First-principles data

## I-42d AgAlSe2(110)/P-3m1 La2O3(0001) interface
r²SCAN+rVV10 results
work of interfacial separation: 0.99 J m⁻²
shortest interatomic distance across the interface: 1.75 angstrom
interface dipole: 1.14 eV

## VRh8 (space group I4/mmm)
GFN1-xTB (tight binding) results
remark: without LO-TO splitting
maximum zone-center phonon frequency (no LO-TO splitting): 221 1/cm

## hexagonal Co3Ga (space group P63/mmc)
DFT-r2SCAN results
shortest Co–Co distance: 2.50 angstrom
minimum cobalt–gallium bond distance d_min: 2.52 angstrom

## triclinic Ni13Ga2 (space group P-1)
DFT-r2SCAN results
total magnetic moment per atom: 0.46 μB per atom

## ternary skutterudite Rh2Ge3Se3, self-trapped hole
DFT-r2SCAN results
remark: no self-trapped carrier was found
trapping energy E_trap: 0.00 eV

## orthorhombic TaCo3B2 (space group Imma)
DFT-r2SCAN results
B quadrupolar coupling magnitude: 0.796 MHz
highest B NQR frequency: 0.453 MHz

## rhombohedral BaAg2Zn (space group R3m)
DFT-r2SCAN results
⟨q_Bader⟩(Ba): 1.23 e
⟨q_Bader⟩(Ag): -0.53 e
⟨q_Bader⟩(Zn): -0.16 e

## rhombohedral Ba3Pt2 (space group R-3)
r²SCAN+rVV10 results
density: 8.08 g/cc
energy relative to competing phases: -1 meV/atom
atomisation energy per atom: 4.53 eV per atom
electronic DOS g(E_F): 0.48 per eV per atom

## Fm-3m PaN(100)/I41/a SrWO4(001) interface
r²SCAN+rVV10 results
shortest interatomic distance across the interface: 2.30 angstrom
interface dipole: -0.08 eV

## CoPtCu (space group P4/nmm)
EAM (force field) results
remark: without LO-TO splitting
maximum zone-center phonon frequency (no LO-TO splitting): 281 1/cm

## tetragonal CuInGeS4 (space group I-4)
DFT-r2SCAN results
remark: signs depend on the cell's orientation
nonlinear optical coefficient d31: 41.0 pm/V
nonlinear optical coefficient d14: 20.5 pm/V

## RbMnSbTe3 (space group P21/m)
r²SCAN+rVV10 results
number of electrons in occupied 4p states per Rb atom: 6.0
band center ε_4p − E_VBM of occupied Rb states: -11.33 eV
number of electrons in occupied 3d states per Mn atom: 5.4
band center ε_3d − E_VBM of occupied Mn states: -3.06 eV
number of electrons in occupied 5s states per Sb atom: 1.9
band center ε_5s − E_VBM of occupied Sb states: -8.37 eV

## Sr2FeZrO6 (space group P4/mmm)
r²SCAN+U results
ħω_p: 2.10 eV
rms electron group velocity at E_F: 5.88 ×10⁵ m/s
electrical resistivity times electron MFP: 66.2 ×10⁻¹⁶ Ω m²
lowest free-carrier plasma energy: 1.46 eV
maximum Drude plasma frequency: 2.35 eV
product of bulk resistivity and mean free path (ρ_0λ) along the optimal axis: 53.1 ×10⁻¹⁶ Ω m²

## monoclinic CaIn2F6 (space group C2/c)
DFT-r2SCAN results
elastic constant C44: 22.9 GPa
elastic constant C55: 29.8 GPa
elastic constant C66: 26.0 GPa
elastic constant C15: -10.4 GPa
elastic constant C25: 2.1 GPa
elastic constant C35: 7.4 GPa

## ZrTi2Ge (space group Cmcm)
DFT-r2SCAN results
largest sphere-integrated spin magnetic moment: 0.61 μB

## delafossite CuGaO2
r²SCANh results
theoretical minimum direct energy gap: 3.293 eV
experimental value: CuGaO2 (Pna21): band gap 1.47 eV (powder, diffuse reflectance absorption edge)

## trigonal In2As (space group P-3m1)
r²SCAN+rVV10 results
ħω_p: 5.73 eV
rms electron group velocity at E_F: 10.3 ×10⁵ m/s
electrical resistivity times electron MFP: 16.8 ×10⁻¹⁶ Ω m²
lowest free-carrier plasma energy: 4.85 eV
maximum Drude plasma frequency: 6.12 eV
product of bulk resistivity and mean free path (ρ_0λ) along the optimal axis: 15.4 ×10⁻¹⁶ Ω m²

## monoclinic Ba2Sr3Ca5 (space group C2/c)
DFT-r2SCAN results
number of electrons in occupied 5p states per Ba atom: 6.0
occupied Ba 5p band center relative to the Fermi level: -14.64 eV

## monoclinic Na2InIrS4 (space group P2/m)
DFT-r2SCAN results
total magnetic moment per atom: 0.00 μB per atom

## Tl3Pu2Br8 (space group C2/m)
DFT-HSE06 results
theoretical single-spin-channel band gap: 3.81 eV

## rock salt TaC, dilute Mo solute
DFT-r2SCAN results
remark: it replaces Ta
heat of solution ΔH_sol at the solubility limit: 0.35 eV
solute-induced volume change: -0.8 Å³ per solute atom

## orthorhombic Y6CuZn5 (space group Cmmm)
DFT-r2SCAN results
density of states at the Fermi level: 0.84 per eV per atom

## orthorhombic Hf3Nb2In3 (space group Immm)
DFT-r2SCAN results
⟨q_Bader⟩(Hf): 0.86 e
⟨q_Bader⟩(Nb): 0.06 e
⟨q_Bader⟩(In): -0.89 e

## tetragonal Zr2Pd2AlBi (space group I-42d)
DFT-r2SCAN results
band gap pressure coefficient: 8.3 meV/GPa
theoretical band gap volume deformation potential: -1.00 eV
theoretical change in the smallest direct energy gap per unit volumetric strain: -1.00 eV
B: 120 GPa

## SrAg3S3 (space group R-3)
DFT-r2SCAN results
silver 4d density of states at the Fermi energy per eV per silver atom: 0.48
strontium 4d density of states at the Fermi energy per eV per strontium atom: 0.13
sulfur 3p density of states at the Fermi energy per eV per sulfur atom: 1.11

## Ta4C2AsP (space group P-6m2)
DFT-r2SCAN results
number of electrons in occupied 5d states per Ta atom: 4.0
occupied Ta 5d band center relative to the Fermi level: -4.31 eV
number of electrons in occupied 2p states per C atom: 3.3
occupied C 2p band center relative to the Fermi level: -5.41 eV
number of electrons in occupied 4s states per As atom: 1.5
occupied As 4s band center relative to the Fermi level: -12.45 eV

## monoclinic La3Co2Ni4 (space group C2/m)
DFT-r2SCAN results
total magnetic moment per atom: 0.00 μB per atom

## orthorhombic CuIrAl10 (space group Pmmm), +6.75% shear strain between [010] and [001]
v2-sregTM results
density of states N(E) averaged over approximately E_F ± 0.4 eV: 0.337 states/eV per atom

## Sr5TeSe4 (space group I4/m), (110) surface, ending in half a plane of SrTe over SrSe
r²SCAN+rVV10 results
Sr surface-atom displacement along the outward normal, referenced to the slab center: -0.16 angstrom
Te surface-atom displacement along the outward normal, referenced to the slab center: 0.24 angstrom

## sillenite-type Bi12SiO20, Eu substituting for Bi
r²SCAN with HSE06 band edges results
(0/-) CTL above the VBM: 2.37 eV
(0/-) CTL below the CBM: 1.24 eV

## tetragonal Cs3CoCl5 (space group I4/mcm)
r²SCAN+U+rVV10 results
elastic constant C11: 24.7 GPa
elastic constant C12: 9.9 GPa
elastic constant C13: 13.5 GPa
elastic constant C33: 26.3 GPa
elastic constant C44: 13.4 GPa
elastic constant C66: 10.4 GPa

## Ba4PtO (space group Cmcm)
DFT-r2SCAN results
modulus of rigidity (G): 7.4 GPa
Young's modulus (Y): 19.3 GPa
transverse contraction ratio: 0.30
density: 4.68 g/cc
B: 15.2 GPa
Ranganathan–Ostoja-Starzewski anisotropy index: 1.0